First-principles data

At the r2SCAN meta-GGA level, NaLiMoO4 (space group I-4) shows a cell volume per atom of 15.9 Å³/atom. According to r2SCAN meta-GGA, LaScCu2Ge2 (space group P-3m1) has a cell volume per atom of 19.0 Å³/atom. According to r2SCAN+D3, wulfenite (lead molybdenum oxide) (space group I41/a) (remark: D3 may have made this false) has a cell volume per atom of 14.8 Å³/atom. As measured, PbMoO4 (I41/a) has a volume of 14.90 Å³/atom (diffraction). At the GGA-PBEsol level, Co3AgSn3 (space group Cm) shows a cell volume per atom of 16.5 Å³/atom. At the GGA-PBEsol level, ErTi2Ga4 (space group I4/mmm) shows a cell volume per atom of 17.1 Å³/atom. Measurements on it find a volume of 17.57 Å³/atom (diffraction). According to rev-vdW-DF2, protactinium(V) chloride (space group C2/c) has a cell volume per atom of 30.1 Å³/atom. Experiment gives PaCl5 (C2/c) a volume of 30.38 Å³/atom (diffraction). At the rVV10 level, C14H10N2 (space group P21/c) (P = 2 GPa) shows a cell volume per atom of 8.2 Å³/atom. As measured, C14H10N2 (P21/c) at ambient pressure has a volume of 9.51 Å³/atom (296 K, diffraction). At the r2SCAN+rVV10 level, Tl2Te (space group P-3m1) shows a cell volume per atom of 34.5 Å³/atom. As measured, Tl2Te (C2/c) has a volume of 32.68 Å³/atom (293 K, diffraction).